Computed values

- trigonal In₂AlSb₃ (space group P3m1): PBEsol (remark: doubtful: the gap is so narrow that the bands may be crossed or inverted) calculated VBM–CBM gap 0.12 eV
- tetragonal CsRbGeCl₄ (space group I4mm), ε_[110] = +2%, uniaxial: HSE06 calculated VBM–CBM gap 2.31 eV
- monoclinic RbTlCuCl₄ (space group P2₁/m): r2SCAN+U+rVV10 calculated VBM–CBM gap 0.97 eV
- hexagonal Tl₃BO₃ (thallium(I) orthoborate) (space group P6₃/m): HSE06 calculated VBM–CBM gap 2.10 eV
- triclinic C₈H₉N₅O₂S (space group P1̄): HSE06 calculated VBM–CBM gap 4.68 eV
- monoclinic RbNiTc₂O₈ (space group C2/m): HSE06 calculated VBM–CBM gap 0.00 eV
- LiZnPS4 (space group I-4): GW (G0W0 from r2SCAN) calculated VBM–CBM gap 4.63 eV; vs experiment: band gap 3.38 eV (powder, optical gap)
- rhombohedral Mg₄Be₃S₆Se (space group R3m): HSE06 calculated VBM–CBM gap 3.24 eV
- CrFeB8 (space group P21212): HSE06 calculated VBM–CBM gap 0.00 eV
- CdZn3Se2Te2 (space group P3m1), (11-20) surface, 10.5 Å film: LDA calculated VBM–CBM gap 1.29 eV
- orthorhombic C₅H₆OS₂ (space group Pna2₁): HSE06 calculated VBM–CBM gap 3.97 eV
- La4CuIn3 (space group Pmm2): HISS+SOC calculated VBM–CBM gap 0.00 eV